First-principles data

| Crystal | Space group | System | Functional | Result | experiment |
|---|---|---|---|---|---|
| orthorhombic Li₇Ir₂Pb | Cmmm | element: Li | PET-MAD, harmonic (on a structure that the potential relaxed and DFT didn't) | upper edge divided by lower edge of the lowest-frequency gap in the phonon spectrum computed with a machine-learning force field (1 without a gap) 1; E_ZP (ML potential) 45.8 meV per atom; vibrational entropy at 298 K from a machine-learning potential 278 J/(mol K); harmonic phonon heat capacity at 298 K calculated with a machine-learned potential 217 J/(mol K); average vibrational frequency of Li from a machine-learning potential 309 1/cm; √⟨u²⟩ per Cartesian direction for Li at T = 298 K (machine-learned force field) 0.155 Å | - |
| cubic ordered Mg₀.₇₅Zn₀.₂₅O | Pm3̄m | - | DFT-PBEsol | directionally averaged linear coefficient of thermal expansion (CTE) at room temperature 11.34 10⁻⁶/K; overall Grueneisen parameter (T = 300 K) 1.675; heat capacity at room temperature under constant pressure 39.46 J/(mol K); absolute entropy at 298.15 K 32.38 J/(mol K) | - |
| pyrite-type OsSe₂ | - | - | DFT-PBEsol | lowest optical-branch frequency at the BZ center (negative for an imaginary mode) 120.8 1/cm; directionally averaged linear coefficient of thermal expansion (CTE) at room temperature 6.210 10⁻⁶/K; overall Grueneisen parameter (T = 300 K) 1.549; heat capacity at room temperature under constant pressure 69.72 J/(mol K); absolute entropy at 298.15 K 84.51 J/(mol K) | - |
| monoclinic ordered Cs₀.₂Na₀.₂Li₀.₆Cl | Pm | - | a learned potential, harmonic, on a structure that the potential relaxed and DFT didn't | upper edge divided by lower edge of the lowest-frequency gap in the phonon spectrum computed with a machine-learning force field (1 without a gap) 1.18; E_ZP (ML potential) 33.8 meV per atom; vibrational entropy at 298 K from a machine-learning potential 68.4 J/(mol K) | - |
| orthorhombic HfNi₂Si₂ | Fmmm | - | DFT-PBEsol | directionally averaged linear coefficient of thermal expansion (CTE) at room temperature 8.592 10⁻⁶/K; overall Grueneisen parameter (T = 300 K) 1.780; heat capacity at room temperature under constant pressure 111.55 J/(mol K); absolute entropy at 298.15 K 130.60 J/(mol K) | - |
| tetragonal Li₂SiF₆ | P4₂/m | - | PBEsol, harmonic | PBEsol first phonon gap edge ratio (upper/lower, 1 if gapless) 1.13; E_ZPE from PBEsol phonons 67.7 meV per atom; phonon entropy at 298 K calculated with the PBEsol functional 181.8 J/(mol K) | - |
| α-GeTe | R3m | under 1.5 GPa pressure | PET-OMAD-S (machine-learned potential) | lowest optical-branch frequency at the BZ center (negative for an imaginary mode) 62.51 1/cm; directionally averaged linear coefficient of thermal expansion (CTE) at room temperature 8.525 10⁻⁶/K; linear thermal expansion coefficient perpendicular to the c axis at room temperature 21.23 10⁻⁶/K; linear thermal expansion coefficient parallel to the c axis at room temperature -16.88 10⁻⁶/K; overall Grueneisen parameter (T = 300 K) 0.721; heat capacity at room temperature under constant pressure 48.98 J/(mol K) | GeTe (R3m) at ambient pressure: linear thermal expansion coefficient 23 10⁻⁶/K (298 K), heat capacity 12.394 cal/(mol K) (298 K) |
| NaCl-type YBi | - | - | PBEsol, harmonic | PBEsol first phonon gap edge ratio (upper/lower, 1 if gapless) 1.15; E_ZPE from PBEsol phonons 19.7 meV per atom; phonon entropy at 298 K calculated with the PBEsol functional 88.4 J/(mol K); isochoric heat capacity at T = 298 K from harmonic lattice dynamics (DFT-PBEsol) 48.6 J/(mol K) | - |
| monoclinic Mg₃Sb₂ | C2/m | - | DFT-PBEsol | directionally averaged linear coefficient of thermal expansion (CTE) at room temperature 16.90 10⁻⁶/K; overall Grueneisen parameter (T = 300 K) 1.510; heat capacity at room temperature under constant pressure 121.00 J/(mol K); absolute entropy at 298.15 K 189.25 J/(mol K) | Mg3Sb2 (P-3m1): linear thermal expansion coefficient 22.3 10⁻⁶/K (polycrystal, 300 to 773 K, dilatometry), heat capacity 124.6 J/(mol K) (298 K), standard entropy 136.7 J/(mol K) (298 K) |
| trigonal KNaSO₄ | P3 | - | a learned potential, harmonic, on a structure that the potential relaxed and DFT didn't | upper edge divided by lower edge of the lowest-frequency gap in the phonon spectrum computed with a machine-learning force field (1 without a gap) 1.62; E_ZP (ML potential) 79.9 meV per atom; vibrational entropy at 298 K from a machine-learning potential 160.3 J/(mol K) | - |
| chalcopyrite CuGaSe2 | I-42d | - | PET-OMAD-S (machine-learned potential) | lowest optical-branch frequency at the BZ center (negative for an imaginary mode) 60.40 1/cm; directionally averaged linear coefficient of thermal expansion (CTE) at room temperature 8.158 10⁻⁶/K; overall Grueneisen parameter (T = 300 K) 0.895; heat capacity at room temperature under constant pressure 95.24 J/(mol K); absolute entropy at 298.15 K 147.56 J/(mol K) | linear thermal expansion coefficient 5 10⁻⁶/K (chalcopyrite, along c) |
| hexagonal BaPtSb | P6₃/mmc | element: Sb | a learned potential, harmonic, on a structure that the potential relaxed and DFT didn't | upper edge divided by lower edge of the lowest-frequency gap in the phonon spectrum computed with a machine-learning force field (1 without a gap) 1.39; E_ZP (ML potential) 17.9 meV per atom; vibrational entropy at 298 K from a machine-learning potential 142.5 J/(mol K); average vibrational frequency of Sb from a machine-learning potential 125 1/cm; √⟨u²⟩ per Cartesian direction for Sb at T = 298 K (machine-learned force field) 0.105 Å | - |
| cubic ScNi | Pm3̄m | under 8 GPa pressure | DFT-PBEsol | directionally averaged linear coefficient of thermal expansion (CTE) at room temperature 8.796 10⁻⁶/K; overall Grueneisen parameter (T = 300 K) 1.445; heat capacity at room temperature under constant pressure 48.12 J/(mol K); absolute entropy at 298.15 K 64.86 J/(mol K) | - |
| cubic Li₂AgAl | F4̄3m | - | PET-OMAD-S (machine-learned potential) | lowest optical-branch frequency at the BZ center (negative for an imaginary mode) 180.1 1/cm; directionally averaged linear coefficient of thermal expansion (CTE) at room temperature 22.27 10⁻⁶/K; overall Grueneisen parameter (T = 300 K) 1.455; heat capacity at room temperature under constant pressure 90.44 J/(mol K); absolute entropy at 298.15 K 108.60 J/(mol K) | - |
| monoclinic CsWTc₂As₃ | P2₁/m | - | PBEsol, harmonic, at constant volume | isochoric heat capacity at T = 298 K from harmonic lattice dynamics (DFT-PBEsol) 164.5 J/(mol K) | - |
| hexagonal NaZnP | P6₃/mmc | element: Na | PBEsol, harmonic | PBEsol first phonon gap edge ratio (upper/lower, 1 if gapless) 1.44; E_ZPE from PBEsol phonons 33.5 meV per atom; phonon entropy at 298 K calculated with the PBEsol functional 99.6 J/(mol K); isochoric heat capacity at T = 298 K from harmonic lattice dynamics (DFT-PBEsol) 69.3 J/(mol K); normalized first moment of the Na partial phonon DOS (PBEsol) 139 1/cm; DFT-PBEsol per-axis ⟨u²⟩^(1/2) of Na at T = 298 K 0.146 Å | - |